First-principles data

compound  symmetry  system  lab value  method  result
Ir₈Fe  I4/mmm  +3% (001) biaxial strain, out-of-plane dimension fixed  -  PBEsol+DMFT  electronic specific heat coefficient 37.620 mJ/(mol K²)
CuAl  -  -  -  r2SCAN meta-GGA  relative formation volume 0.0821 %; formation enthalpy ΔHf -46.0 kJ/mol; energy relative to competing phases -6.4 kJ/mol
ZrTiZnAl  P4mm  -  -  r2SCAN meta-GGA  convex hull distance ΔE_hull 70 meV atom⁻¹; cohesive energy (E_coh) 4.20 eV/atom; Fermi-level density of states 0.58 per eV per atom; unenhanced Sommerfeld coefficient γ 5.48 mJ/(mol K²); mass per unit volume 5.55 g/cm3
Fe7Ga12  P-1  -  -  r2SCAN meta-GGA  convex hull distance ΔE_hull 50 meV atom⁻¹; cohesive energy (E_coh) 3.57 eV/atom; Fermi-level density of states 0.41 per eV per atom; unenhanced Sommerfeld coefficient γ 18.2 mJ/(mol K²); mass per unit volume 7.64 g/cm3
Ni₄TiP₂  P4₂/mnm  -  -  r2SCAN, harmonic  vib. entropy (298 K, r2SCAN) 178.5 J/(mol K); largest vibrational wavenumber at the Brillouin-zone centre (r2SCAN, LO shift omitted) 431 cm^-1; r2SCAN most negative phonon frequency (0 if no imaginary modes) 0 cm^-1; r2SCAN frequency of the lowest optical mode at Γ (negative values denote imaginary frequencies) 115 cm^-1; ⟨ωph⟩ (r2SCAN) 239 cm^-1; zero-point energy (r2SCAN) 44.4 meV atom⁻¹
MoSb2S  C2/m  -  -  r2SCAN meta-GGA  convex hull distance ΔE_hull 0.0 meV atom⁻¹; cohesive energy (E_coh) 3.82 eV/atom; Fermi-level density of states 0.15 per eV per atom; unenhanced Sommerfeld coefficient γ 1.44 mJ/(mol K²); mass per unit volume 6.32 g/cm3; E_form (SOC) -0.400 eV/atom
Sc₂SiSe  P4/mmm  -  -  r2SCAN meta-GGA  convex hull distance ΔE_hull 70 meV atom⁻¹; cohesive energy (E_coh) 5.12 eV/atom; Fermi-level density of states 0.22 per eV per atom; unenhanced Sommerfeld coefficient γ 2.08 mJ/(mol K²); mass per unit volume 4.01 g/cm3
TaEu₂CaO₆  P2₁/c  -  -  r2SCAN meta-GGA  convex hull distance ΔE_hull 0.0 meV atom⁻¹; cohesive energy (E_coh) 6.50 eV/atom; Fermi-level density of states 1.04 per eV per atom; unenhanced Sommerfeld coefficient γ 24.5 mJ/(mol K²); mass per unit volume 7.55 g/cm3; E_form (SOC) -3.359 eV/atom
In₆RhSb₂  P6̄2m  -  -  r2SCAN+rVV10  convex hull distance ΔE_hull 121 meV atom⁻¹; cohesive energy (E_coh) 3.18 eV/atom; Fermi-level density of states 0.35 per eV per atom; unenhanced Sommerfeld coefficient γ 7.38 mJ/(mol K²); mass per unit volume 7.83 g/cm3; E_form (SOC) -0.144 eV/atom
Sr2ZnWO6  P21/c  -  -  r2SCAN meta-GGA  phonon entropy at 50 K 19 J/(mol K); phonon entropy at 100 K 69 J/(mol K); phonon entropy at 200 K 163 J/(mol K); phonon entropy at 298 K 237 J/(mol K); phonon entropy at 600 K 391 J/(mol K); phonon entropy at 1000 K 514 J/(mol K)
Au₂PdLa₆  P2₁/c  -  -  r2SCAN meta-GGA  convex hull distance ΔE_hull 70 meV atom⁻¹; cohesive energy (E_coh) 4.38 eV/atom; Fermi-level density of states 1.04 per eV per atom; unenhanced Sommerfeld coefficient γ 21.96 mJ/(mol K²); mass per unit volume 7.58 g/cm3; E_form (SOC) -0.562 eV/atom
Pt₆Ni₅Fe  Cmmm  -  -  r2SCAN meta-GGA  convex hull distance ΔE_hull 0.0 meV atom⁻¹; cohesive energy (E_coh) 5.36 eV/atom; Fermi-level density of states 0.83 per eV per atom; unenhanced Sommerfeld coefficient γ 23.4 mJ/(mol K²); mass per unit volume 15.87 g/cm3; E_form (SOC) -0.181 eV/atom
BaLa5Zn4  P4/mmm  -  -  r2SCAN meta-GGA  convex hull distance ΔE_hull 39 meV atom⁻¹; cohesive energy (E_coh) 2.99 eV/atom; Fermi-level density of states 0.95 per eV per atom; unenhanced Sommerfeld coefficient γ 22.4 mJ/(mol K²); mass per unit volume 5.87 g/cm3
Ni₄W  I4/mmm  at the lattice parameters of WRh₄  -  PBEsol+DMFT  electronic specific heat coefficient 41.770 mJ/(mol K²)
MgGaF6  Fm-3m  -  -  r2SCAN meta-GGA  heat capacity Cv at 50 K 42.4 J/(mol K); heat capacity Cv at 100 K 95.2 J/(mol K); heat capacity Cv at 200 K 148.0 J/(mol K); heat capacity Cv at 298 K 170.4 J/(mol K); heat capacity Cv at 600 K 191.2 J/(mol K); heat capacity Cv at 1000 K 196.0 J/(mol K)
Mn2B2Si  Cmmm  -2.4% biaxial strain in the (001) plane  -  PBEsol+DMFT  electronic specific heat coefficient 13.890 mJ/(mol K²)
PtPd₃Te₈  C2/m  -  -  r2SCAN+rVV10  convex hull distance ΔE_hull 1 meV atom⁻¹; cohesive energy (E_coh) 3.66 eV/atom; Fermi-level density of states 0.47 per eV per atom; unenhanced Sommerfeld coefficient γ 13.4 mJ/(mol K²); mass per unit volume 8.65 g/cm3; E_form (SOC) -0.358 eV/atom
Bi₃Sr  Pm3̄m  -  Sommerfeld coefficient = 10.24 mJ/(mol K²) (from the heat capacity, on a single crystal)  r2SCAN meta-GGA  superconducting pairing gap 0.87 meV; relative width of the superconducting gap distribution 34 %; London penetration length 46 nm; coherence length in the superconducting state 110 nm; phonon-enhanced Sommerfeld coefficient 9.8 mJ/(K² mol of formula units); total DOS at the Fermi level (both spins) 0.44 per eV per atom
titanium ditelluride (TiTe2)  Cm  -  -  PBEsol+DMFT  electronic specific heat coefficient 4.689 mJ/(mol K²)
Al₄Nb₂Y  I4/mmm  -  -  PBEsol+DMFT  electronic specific heat coefficient 8.512 mJ/(mol K²)
BiNi₈Sc₃  P3m1  -  -  r2SCAN meta-GGA  convex hull distance ΔE_hull 105 meV atom⁻¹; cohesive energy (E_coh) 4.64 eV/atom; Fermi-level density of states 0.65 per eV per atom; unenhanced Sommerfeld coefficient γ 18.5 mJ/(mol K²); mass per unit volume 8.17 g/cm3; E_form (SOC) -0.328 eV/atom
Bi₃Sc₄  I4̄3d  -  -  r2SCAN+rVV10, quasi-harmonic to first order, at constant pressure, with the electrons' part, if any  r2SCAN isobaric heat capacity at room temperature 175.0 J/(mol K)
NiCrSi₂  C2/m  -  -  PET-OMat, harmonic, at constant volume, on a structure that the potential relaxed and DFT didn't  constant-volume heat capacity CV at 298 K (MLIP, harmonic approximation) 86.8 J/(mol K)
InCaSe₂  P4/mmm  -  -  DFT (PBEsol)  298.15 K entropy 168.08 J/(mol K)